First-principles data

| formula | symmetry | theory | remark | result | observed |
|---|---|---|---|---|---|
| HfNi$_2$N | P2$_1$/c, #14 | r²SCAN | the magnetic order is undecided | max. atomic moment 0.81 μB; magnetization 0.28 T; absolute spin polarisation at the Fermi level 52 %; energy of the lowest non-ferromagnetic order relative to the ferromagnetic state 0.0 meV per magnetic atom | - |
| Co$_2$Mn$_3$O$_8$ | Pmn2$_1$, #31 | r²SCAN+U | - | max. atomic moment 2.58 μB; magnetization 0.27 T; energy of the lowest non-ferromagnetic order relative to the ferromagnetic state -43 meV per magnetic atom | - |
| Nb$_4$VBe$_2$Si | I4/mcm, #140 | r²SCAN | the magnetic order is undecided | max. atomic moment 0.34 μB; magnetization 0.05 T; absolute spin polarisation at the Fermi level 28 %; energy of the lowest non-ferromagnetic order relative to the ferromagnetic state 1.6 meV per magnetic atom | - |
| VWIn | P4/nmm, #129 | r²SCAN | - | max. atomic moment 1.22 μB; magnetization 0.00 T; absolute spin polarisation at the Fermi level 0.00 %; energy of the lowest non-ferromagnetic order relative to the ferromagnetic state -4.4 meV per magnetic atom | - |
| Cr2InAs3 | Pmn21 | r²SCAN+rVV10 | - | max. atomic moment 3.06 μB; magnetization 0.00 T; absolute spin polarisation at the Fermi level 0.00 %; energy of the lowest non-ferromagnetic order relative to the ferromagnetic state -66 meV per magnetic atom | - |
| Cr$_2$SnSe$_5$ | C2/m, #12 | r²SCAN+rVV10 | the magnetic order is undecided | max. atomic moment 2.87 μB; absolute spin polarisation at the Fermi level 0.00 %; energy of the lowest non-ferromagnetic order relative to the ferromagnetic state -3 meV per magnetic atom | - |
| Ca$_5$Mn$_4$FeO$_{10}$ | C2/m, #12 | r²SCAN+U | - | max. atomic moment 4.31 μB; magnetization 0.00 T; energy of the lowest non-ferromagnetic order relative to the ferromagnetic state -7 meV per magnetic atom | - |
| β-BFO | Pnma, #62 | r²SCAN+U | - | max. atomic moment 3.95 μB; magnetization 0.00 T; energy of the lowest non-ferromagnetic order relative to the ferromagnetic state -197 meV per magnetic atom | BiFeO3 (R3c): saturation magnetisation = 0.01488 T (film, 298 K, weak ferromagnetism, maximum field 2387 kA/m); BiFeO3 (perovskite, R3c): ordered moment = 3.7 μB (for Fe, neutron diffraction) |
| FeAu | P4/nmm, #129 | r²SCAN | - | max. atomic moment 3.03 μB; magnetization 1.17 T; absolute spin polarisation at the Fermi level 61 %; energy of the lowest non-ferromagnetic order relative to the ferromagnetic state 16.3 meV per magnetic atom | FeAu (P4/mmm): ordered moment = 2.5 μB (film, for Fe) |
| CrIrSi2 | Pm-3m | r²SCAN | - | max. atomic moment 1.47 μB; magnetization 0.00 T; absolute spin polarisation at the Fermi level 0.00 %; energy of the lowest non-ferromagnetic order relative to the ferromagnetic state -25 meV per magnetic atom | - |
| V3Co9Si4 | Pm-3m | GGA-PBEsol | - | max. atomic moment 1.33 μB; magnetization 0.73 T; absolute spin polarisation at the Fermi level 2 %; energy of the lowest non-ferromagnetic order relative to the ferromagnetic state 7 meV per magnetic atom | - |
| zinc manganese oxide | I4$_1$/amd, #141 | HSE | - | max. atomic moment 3.30 μB; magnetization 0.00 T; energy of the lowest non-ferromagnetic order relative to the ferromagnetic state -51 meV per magnetic atom | - |
| Hf$_4$CoPd$_5$Sn$_4$ | P-42m, #111 | GGA-PBEsol | - | max. atomic moment 1.16 μB; magnetization 0.00 T; absolute spin polarisation at the Fermi level 0.00 %; energy of the lowest non-ferromagnetic order relative to the ferromagnetic state -32 meV per magnetic atom | - |
| Ba4ZnO | Cmcm | r²SCAN | - | max. atomic moment 0.25 μB; magnetization 0.00 T; absolute spin polarisation at the Fermi level 0.00 %; energy of the lowest non-ferromagnetic order relative to the ferromagnetic state -30 meV per magnetic atom | - |
| GeRuO$_4$ | P-42$_1$m, #113 | r²SCAN | - | max. atomic moment 0.99 μB; magnetization 0.00 T; energy of the lowest non-ferromagnetic order relative to the ferromagnetic state -178 meV per magnetic atom | - |
| Ag$_2$HfVO$_5$ | Pna2$_1$, #33 | r²SCAN+U | - | max. atomic moment 0.69 μB; magnetization 0.00 T; energy of the lowest non-ferromagnetic order relative to the ferromagnetic state -3 meV per magnetic atom | - |
| FeCoAu$_2$ | P4mm, #99 | r²SCAN | the magnetic order is undecided | max. atomic moment 3.17 μB; magnetization 0.97 T; absolute spin polarisation at the Fermi level 19 %; energy of the lowest non-ferromagnetic order relative to the ferromagnetic state 0.0 meV per magnetic atom | - |
| Y$_2$Ge | Pnma, #62 | r²SCAN | - | max. atomic moment 0.41 μB; magnetization 0.28 T; absolute spin polarisation at the Fermi level 8 %; energy of the lowest non-ferromagnetic order relative to the ferromagnetic state 20 meV per magnetic atom | - |
| BaCrN$_2$ | Cmce, #64 | r²SCAN | - | max. atomic moment 1.03 μB; magnetization 0.00 T; absolute spin polarisation at the Fermi level 0.00 %; energy of the lowest non-ferromagnetic order relative to the ferromagnetic state -81 meV per magnetic atom | - |
| Gd4Co3Ga16 | P4/mmm | r²SCAN | - | max. atomic moment 7.09 μB; magnetization 0.00 T; absolute spin polarisation at the Fermi level 0.00 %; energy of the lowest non-ferromagnetic order relative to the ferromagnetic state -17 meV per magnetic atom | - |
| MnP4O12 | Pbcn | r²SCAN+U | the magnetic order is undecided | max. atomic moment 2.57 μB; magnetization 0.15 T; energy of the lowest non-ferromagnetic order relative to the ferromagnetic state 0.0 meV per magnetic atom | - |
| NiInO3 | Pnma | r²SCAN+U | - | max. atomic moment 1.16 μB; magnetization 0.23 T; absolute spin polarisation at the Fermi level 100 %; energy of the lowest non-ferromagnetic order relative to the ferromagnetic state 46 meV per magnetic atom | - |
| B2 VRu | Pm-3m, #221 | r²SCAN | - | max. atomic moment 0.92 μB; energy of the lowest non-ferromagnetic order relative to the ferromagnetic state 27.7 meV per magnetic atom | - |
| Cu$_{11}$O$_8$(AsO$_4$)$_2$ | P-1, #2 | r²SCAN | - | max. atomic moment 0.68 μB; magnetization 0.04 T; energy of the lowest non-ferromagnetic order relative to the ferromagnetic state -40 meV per magnetic atom | - |
| AgCo(SeO$_4$)$_2$ | C2/m, #12 | r²SCAN+U | - | max. atomic moment 2.62 μB; magnetization 0.00 T; energy of the lowest non-ferromagnetic order relative to the ferromagnetic state -28 meV per magnetic atom | - |
| VCrCo$_2$Si$_2$ | P-62m, #189 | r²SCAN | - | max. atomic moment 2.74 μB; magnetization 0.00 T; absolute spin polarisation at the Fermi level 0.00 %; energy of the lowest non-ferromagnetic order relative to the ferromagnetic state -84 meV per magnetic atom | - |
| Mn$_3$Pd$_5$CuPb | P4/mmm, #123 | r²SCAN | - | max. atomic moment 4.12 μB; magnetization 0.00 T; absolute spin polarisation at the Fermi level 2 %; energy of the lowest non-ferromagnetic order relative to the ferromagnetic state -158 meV per magnetic atom | - |
| FeCo$_2$Sn$_4$ | C2/m, #12 | r²SCANh | the magnetic order is undecided | max. atomic moment 2.85 μB; magnetization 0.54 T; energy of the lowest non-ferromagnetic order relative to the ferromagnetic state 46 meV per magnetic atom | - |
| Dy$_2$NiTcO$_6$ | P2$_1$/c, #14 | r²SCAN+U | 4f moments left out | max. atomic moment 1.65 μB; magnetization 0.10 T; energy of the lowest non-ferromagnetic order relative to the ferromagnetic state -53 meV per magnetic atom | - |
| Sr2Cr2F10·H2O | Cmce | r²SCAN+U | the magnetic order is undecided | max. atomic moment 2.40 μB; magnetization 0.00 T; energy of the lowest non-ferromagnetic order relative to the ferromagnetic state -3 meV per magnetic atom | - |
| CaMnP2O7 | P-1 | r²SCAN+U | - | max. atomic moment 4.30 μB; magnetization 0.00 T; energy of the lowest non-ferromagnetic order relative to the ferromagnetic state -2 meV per magnetic atom | - |
| vanadium mononitride | P6$_3$/mmc, #194 | r²SCAN | - | max. atomic moment 0.90 μB; magnetization 0.00 T; absolute spin polarisation at the Fermi level 0.00 %; energy of the lowest non-ferromagnetic order relative to the ferromagnetic state -44 meV per magnetic atom | - |